Simulation summary

With r2SCAN+rVV10, we obtain for La3Pd3Sb4 (I-43d) (remark: another defect is cheaper) an energy of the cheapest swap of two unlike atoms of 1.71 eV. Calculations on Hf$_{4}$IrPd (P4/mcc) with r2SCAN meta-GGA yield a mean Bader basin volume (Hf) of 17.7 Å³, a mean Bader basin volume (Ir) of 24.5 Å³ and a mean Bader basin volume (Pd) of 22.7 Å³. Calculations on SrMgSn$_{2}$Cl$_{8}$ (P2/m) with r2SCAN+rVV10 yield a formation energy of -1.82 eV/atom. Calculations on CaMg$_{2}$Ge (P4/nmm) with r2SCAN meta-GGA yield a states at the Fermi level per eV per atom of its element (Ca 3d) of 0.16, a states at the Fermi level per eV per atom of its element (Ge 4s) of 0.007 and a states at the Fermi level per eV per atom of its element (Ge 4p) of 0.028. With DFT (PBEsol), we obtain for tetragonal SrMoO$_{4}$ (+3% biaxial strain parallel to (100)) an energy relative to the unstrained cell of 7.958 meV/atom and a mean in-plane stress, positive in tension of 2.876 GPa. Calculations on a Ta$_{4}$AlC$_{3}$(0001)/FeBO$_{3}$(0001) junction with r2SCAN+rVV10 (remark: this method failed a lab check: work of separation) yield a work of separation of 2.83 J/m². With r2SCAN meta-GGA, we obtain for C54 TiGe$_{2}$ (Fddd) (+2% biaxial strain parallel to (100)) a longest distance from Ti to its first shell of neighbours of 2.926 Å and a strain normal to the (100) plane of -0.945 %. Calculations on CdZnS$_{2}$ (Pmc2$_{1}$) (300 K) with r2SCAN meta-GGA yield a lattice thermal conductivity of 11 W/(m K), an isotopically pure lattice thermal conductivity of 12 W/(m K), a lattice thermal conductivity in 100 nm grains of 4.9 W/(m K), a lattice thermal diffusivity of 6.5 mm²/s, an isochoric heat capacity of 1.70 MJ/(m³ K) and a heat capacity weighted anharmonic linewidth percent of frequency of 1.1. Calculations on WS (I4$_{1}$md) (cell parameters taken from NbS) with r2SCAN+SOC yield a calculated band gap of 0.00 eV. Calculations on RbMgInBr$_{6}$ (P-31c) with r2SCAN+rVV10 yield a mean Bader charge (Rb) of 0.87 e, a mean Bader charge (Mg) of 1.71 e, a mean Bader charge (In) of 1.55 e and a mean Bader charge (Br) of -0.69 e. Calculations on La2Be2O5 (C2/c) (at 300 K) with r2SCAN meta-GGA yield a frequency below which heat is carried in 100 nm grains (50%) of 125 cm-1 and a frequency below which heat is carried in 100 nm grains (90%) of 509 cm-1. Calculations on Ba$_{3}$SrZn$_{8}$ (P3m1) with r2SCAN meta-GGA (remark: metallic, and in good metals electrons carry most of the heat) yield a bulk over shear modulus of 1.82, a longitudinal sound speed of 3.17 km/s, a transverse sound speed of 1.79 km/s, a mean sound speed of 1.99 km/s, a Debye temperature of 204 K and a minimum lattice thermal conductivity of 0.45 W/(m K). Calculations on LaInGa$_{2}$ (P4/mmm) with r2SCAN meta-GGA yield a plasma frequency of 5.80 eV, a rms Fermi velocity of 8.31 ×10⁵ m/s, a resistivity times mean free path of 12.8 ×10⁻¹⁶ Ω m², a lowest plasma frequency of 5.45 eV, a highest plasma frequency of 6.46 eV and a resistivity times mean free path along best axis of 10.3 ×10⁻¹⁶ Ω m². Calculations on Ti2NbMo2 (R-3m) with r2SCAN meta-GGA yield a shear modulus of 57.1 GPa, a Young's modulus of 155 GPa, a Poisson ratio of 0.35, a density of 7.69 g/cm³, a hydrostatic bulk modulus of 177 GPa and a universal anisotropy index of 0.45. With r2SCAN+rVV10, we obtain for RbLiPr2S4 (Cmcm) (remark: 4f levels left out) an energy above hull of 0.0 meV/atom and a density of 3.98 g/cm³. Calculations on the (11-20) facet of CdS (R3m) (4.1-Å-thick slab) with DFT-LDA yield a surface electron affinity of 4.02 eV. When CdS (P63mc) is measured, the surface electron affinity is 4.8 eV (single crystal, photoemission).